First-principles data

crystal  symmetry  case  method  remark  result  lab value
Ta6NbAl  Cmmm, No. 65  -  r²SCAN  -  Al quadrupolar coupling constant C_Q (absolute value) 2.45 MHz; highest nuclear quadrupole resonance frequency of aluminum 0.693 MHz  -
Rb2NaRhH6  P-3m1, No. 164  -  r²SCAN shifted to the HSE06 gap  -  real part of the refractive index at 589 nm with the electric field perpendicular to c 1.72; refractive index along the c axis at 589 nm 1.74  -
trigonal CaMg2As2(0001)/cubic scandium nitride (100)  -  -  r²SCAN+rVV10  -  ideal work of separation (W_sep) 0.79 J m-2; smallest cross-interface atomic separation 2.20 Å; interfacial dipole 0.42 eV  -
Y3Bi2As  I4/mmm, No. 139  -  r²SCAN+rVV10  -  calculated band gap with SOC 0.00 eV  -
NbS2  R-3m, No. 166  biaxial ε_∥ = -1%, (0001) plane  r²SCAN+D3(BJ)  -  ε_zz (z normal to the (0001) plane) 0.394 %  -
MnSnVF6  P-31c, No. 163  -  r²SCAN+U  -  bulk modulus 69 GPa  -
SbO2  Pna21, No. 33  mobile holes (h⁺)  r²SCAN + spin-orbit coupling  -  thermoelectric power (TEP) at 300 K with doping of 1e+18 per cubic centimetre 647 uV/K; thermoelectric power (TEP) at 300 K with doping of 1e+19 per cubic centimetre 450 uV/K; thermoelectric power (TEP) at 300 K with doping of 1e+20 per cubic centimetre 259 uV/K; thermoelectric power (TEP) at 300 K with doping of 1e+21 per cubic centimetre 107 uV/K  -
Zr3Pt2AuAl3  P-62m, No. 189  -  PBEsol  -  second-order elastic constant C33 205.8 GPa; second-order elastic constant C44 86.48 GPa; isotropic Poisson ratio (VRH) 0.325; longitudinal sound velocity v_l (polycrystalline) 4.967 km s⁻¹; S-wave velocity of the polycrystalline material 2.532 km s⁻¹; elastic-constant Debye temperature T_D 323.9 K  -
Rb3CaNi2F9  P-3m1, No. 164  -  r²SCAN+U  -  Ni quadrupolar coupling constant C_Q (absolute value) 0.141 MHz; highest nuclear quadrupole resonance frequency of nickel 0.070 MHz  -
AgGaSeS  Cc  -  derived from AMSET without the carriers' screening of phonons (r²SCAN's bands fitted to HSE06's, with spin-orbit coupling), and from the phonons' Boltzmann equation (r²SCAN)  -  peak n-type ZT at 600 K with the lattice thermal conductivity scaled from 300 K 0.54  -
V3Al  Cmmm  -  r²SCAN  -  lattice parameter a 3.069 Å; b 4.237 Å; unit-cell edge length c 8.428 Å; crystallographic density D_x 5.449 g/cm^3; mean NN distance 2.566 Å; minimum nearest-neighbour distance 2.550 Å  -
Sr5Ga2  C2/c  -  r²SCAN  -  bulk modulus 20 GPa  -
Cu3Sn  P63/mmc  dilute Si solute  r²SCAN  it replaces Sn; with a chemical potential of 0.0 eV for the replaced atom  solution energy relative to the elemental solute -0.03 eV  -
SiGe4C3  I-42m, No. 121  biaxial ε_∥ = +4.5%, (100) plane  PBEsol  -  strain energy per atom 43.57 meV per atom; average in-plane stress (σ_xx + σ_yy)/2 (tensile > 0) 10.48 GPa  -
LaPd2Ga2  P4/nmm, No. 129  -  r²SCAN  -  Drude plasma energy ħΩ_p 4.39 eV; root mean square (RMS) electron velocity on the Fermi surface 4.70 ×10⁵ m/s; λ × ρ_0 13.0 ×10⁻¹⁶ Ω m²; lowest Drude plasma frequency 2.85 eV; Drude plasma energy (maximum over directions) 4.99 eV; ρλ along the most favorable axis 9.97 ×10⁻¹⁶ Ω m²  -
BaMg2O3  Immm, No. 71  calculated at 300 K  r²SCAN  -  frequency at 50% cumulative lattice thermal conductivity 84 cm^-1; frequency at 90% cumulative lattice thermal conductivity 394 cm^-1  -
Ti3AlC2  P63/mmc  -3% biaxial strain in the (11-20) plane, other dimensions held  r²SCAN+D3(BJ)  -  calculated bandgap 0.00 eV  unstrained Ti3AlC2 (MAX phase, P63/mmc): band gap 0 eV (a metal, no gap)
BiNi2Te3  P-3m1, No. 164  -  r²SCAN+rVV10  -  interband part of Im ε(ω) at a photon energy of 0.5 eV 87; interband part of Im ε(ω) at a photon energy of 0.75 eV 52; interband part of Im ε(ω) at a photon energy of 1 eV 45; interband part of Im ε(ω) at a photon energy of 1.25 eV 30; interband part of Im ε(ω) at a photon energy of 1.5 eV 25; interband part of Im ε(ω) at a photon energy of 2 eV 20  -
SrV2O6  P-31m, No. 162  mobile holes (h⁺)  r²SCAN + spin-orbit coupling  -  thermoelectric power (TEP) at 300 K with doping of 1e+18 per cubic centimetre 646 uV/K; thermoelectric power (TEP) at 300 K with doping of 1e+19 per cubic centimetre 451 uV/K; thermoelectric power (TEP) at 300 K with doping of 1e+20 per cubic centimetre 278 uV/K; thermoelectric power (TEP) at 300 K with doping of 1e+21 per cubic centimetre 147 uV/K  -
InGaAlSb3  Imm2, No. 44  mobile holes (h⁺)  HSE06 + spin-orbit coupling  -  maximum S²σ/τ at 600 K for abs(S) ≥ 100 μV/K 14 ×10¹⁰ W/(m K² s)  -
FeRu4Ga3  I4/mmm, No. 139  -  r²SCAN  -  bulk resistivity times mean free path along the axis where the product is largest 15.1 ×10⁻¹⁶ Ω m²  -
InPbIO6  P312, No. 149  -  G0W0+BSE  -  lowest direct exciton binding energy 0.566 eV; E_X (lowest bright state) 3.988 eV; RI at 589 nm (incl. excitons) 2.048  -
LaPt2ZnGa  I-4m2, No. 119  -  r²SCAN  -  calculated band gap with SOC 0.00 eV  -
amorphous Fe84Sn16  -  -  r²SCAN  a learned potential made the glass; some cells are partly ordered  mass density ρ_m 7.90 g/cm^3  -
BaAs  P-6m2, No. 187  -  LDA  -  bulk modulus 39 GPa  -
CsAuCl4  C2/c, No. 15  (001) facet, half a layer of Cs termination above Cl, from the bulk band edges  HSE06  -  surface electron affinity (EA) 3.99 eV  -
Ca3Ru4Ge4  I-43m, No. 217  -  r²SCAN  -  E_form -0.56 eV/atom  -
Pa(SeO3)2F  C2/c, No. 15  -  r²SCAN  -  electron effective mass 22.00 m_0  -
Sb2S2Se  R-3m, No. 166  -  HSEsol  -  calculated bandgap 0.81 eV  Sb2S2Se (alloy, Pnma): band gap 1.42 eV (film, optical transmission)
CaTiIr  P4/nmm  -  r²SCAN  -  atomic volume 22.1 Å^3/atom  -
NaInSi2O6  C2/c  electrons  HSE06 + spin-orbit coupling  -  max. power factor/τ (T = 300 K) 2.7 ×10¹⁰ W/(m K² s); max. power factor/τ (T = 600 K) 7.6 ×10¹⁰ W/(m K² s); max. power factor/τ (T = 900 K) 14 ×10¹⁰ W/(m K² s)  -
MgGaON  Pca21  at 600 K  r²SCAN  -  κ_L along a in a single 100 nm grain 13 W m-1 K-1; κ_L ∥ b (within one 100 nm grain) 10 W m-1 K-1; phonon thermal conductivity in the c direction inside one 100 nm grain 18 W m-1 K-1  -